Simulation summary

Nb5Ga3 (space group I4/mcm), double counting: fixed, kelvin: 600 by PBEsol+DMFT at 600 K with a fixed double counting, paramagnetic -> DMFT spectral gap in the paramagnetic state 0.0 eV, mass enhancement m*/m from DFT+DMFT 1.1, Sommerfeld coefficient γ per formula unit from DMFT 12.6 mJ/(mol K²), maximum single-axis long-lived local moment of the paramagnetic phase from DMFT 0.1 Bohr magnetons, maximum DMFT instantaneous local moment √⟨m_z²⟩ 1.74 Bohr magnetons [lab value: Nb5Ga3 (tetragonal, I4/mcm): band gap 0 eV (a metal, no gap)]
Cl9 Fe2 K3 (space group C2), transition: Néel by r2SCAN linear response, Monte Carlo -> Néel point calculated by the linear-response method 138 K
Ag1 Ir2 Ti1 (space group P4/mmm) by PET-OMAD-S (machine-learned potential) -> VRH shear modulus G 121.1 GPa, modulus of elasticity (Hill average) 311.5 GPa, elastic constant C11 369.4 GPa, elastic constant C12 165.4 GPa, elastic constant C13 188.0 GPa, elastic constant C33 359.8 GPa
C1 Ca2 (space group Fm-3m) by r2SCAN meta-GGA -> electronic dielectric permittivity εel (r2SCAN meta-GGA) 10.27
rutile iridium dioxide, at p = 1.5 GPa by DFT (PBE) -> density of states N(E) averaged over approximately EF ± 0.2 eV 0.511 states/eV per atom
Li1 Pd2 Tl1 (space group I4/mmm) by r2SCAN meta-GGA -> calculated density 10.91 g cm⁻³, cohesive energy Ec 3.38 eV per atom, Fermi-level density of states 0.23 per eV per atom
Ba2 Na1 Te4 Tl1 (space group I-42m) by r2SCAN meta-GGA -> calculated density 5.91 g cm⁻³, decomposition energy ΔEd (compound minus competing phases) 54 meV/atom, cohesive energy Ec 3.34 eV per atom
As4 Eu2 Ir1 Ru3 (space group C222) by r2SCAN meta-GGA -> rigidity modulus 41 GPa, E 105 GPa
N1 Ti1 Zr1 (space group Pmn2_1) by PET-OMat-S (machine-learned potential) -> lowest q = 0 optical phonon frequency ν_opt (minus sign if imaginary) 91.33 cm^-1
simple cubic barium bismuthate by r2SCAN meta-GGA -> lowest plasma energy ħω_p over all polarisations 4.06 eV, solar absorptance of a flat surface 51 %, visible light transmittance of a 20 nm thick film 92 %
Ge6 La2 Y1 (space group Cmmm) by r2SCAN meta-GGA -> calculated density 6.37 g cm⁻³, decomposition energy ΔEd (compound minus competing phases) 70 meV/atom, cohesive energy Ec 4.59 eV per atom, Fermi-level density of states 0.33 per eV per atom
TiRhBi (space group F-43m) by r2SCAN meta-GGA -> rigidity modulus 46 GPa, E 124 GPa
Br1 I3 Rb1 Tl1 (space group I4mm) by r2SCAN meta-GGA -> E_f -0.92 eV per atom
cadmium telluride (CdTe), at p = 3 GPa by DFT (PBEsol) -> elastic constant C44 18.35 GPa, VRH Poisson's ratio 0.394, isotropic aggregate VP 3.416 km s⁻¹, polycrystalline shear wave velocity 1.428 km s⁻¹, θD^el 151.3 K [lab value: CdTe (cubic, F-43m) at ambient pressure: Debye temperature 162 K (300 K); CdTe (zincblende, F-43m) at ambient pressure: C44 19.6 GPa (77 K), Poisson's ratio 0.41, longitudinal speed of sound 3.4 km/s (300 K), transverse speed of sound 1.7 km/s (300 K)]
CaIn4I2Br4 (space group P4/mnc) by r2SCAN+rVV10 -> net spin moment 0.00 Bohr magnetons per atom
indium (In) (space group I4/mmm), at p = 1 GPa by DFT-LDA -> density of states N(E) averaged over approximately EF ± 0.2 eV 0.412 states/eV per atom, Fermi velocity averaged over the Fermi surface 15.84 10⁵ m/s
Au3 Rb2 (space group P4_332) by r2SCAN meta-GGA -> mean atomic volume 30.1 Å3/atom [lab value: Au3 Rb2 (Immm): volume 28.51 Å³/atom (diffraction)]
Ba1 Nb2 O6 Sr1 (space group Fm-3m), wavelength: 633, thickness: 10 by PBEsol, from the optical spectrum -> conduction-electron plasma energy 4.82 eV
Ca3 Eu1 H2 N2 (space group C2/m) by r2SCAN meta-GGA -> calculated density 3.86 g cm⁻³, decomposition energy ΔEd (compound minus competing phases) 65 meV/atom, cohesive energy Ec 3.72 eV per atom, Fermi-level density of states 0.23 per eV per atom
cubic Laves phase HfZn2, -0.8% equibiaxial strain in (001) by PET-OMat-S (machine-learned potential) -> mean atomic volume 16.4 Å3/atom [lab value: unstrained HfZn2 (Fd-3m): volume 16.34 Å³/atom (diffraction)]
double perovskite Cs2AgSbCl6 (space group Fm-3m) by DFT (PBE) -> net spin moment 0.00 Bohr magnetons per atom
SbAsF6 (space group Fdd2) by HSE06 hybrid DFT -> calculated smallest direct gap 6.03 eV, calculated band gap in the presence of spin-orbit coupling 5.99 eV
rhombohedral aluminium carbide (space group R-3m), at p = 8 GPa by PBEsol on HSE06 bands + spin-orbit coupling (remark: doubtful) -> μh,c (300 K) 10.36 cm2/V·s
Ag3 Cu1 Ni2 Sn2 (space group Pm) by DFT (PBEsol) -> mean atomic volume 15.4 Å3/atom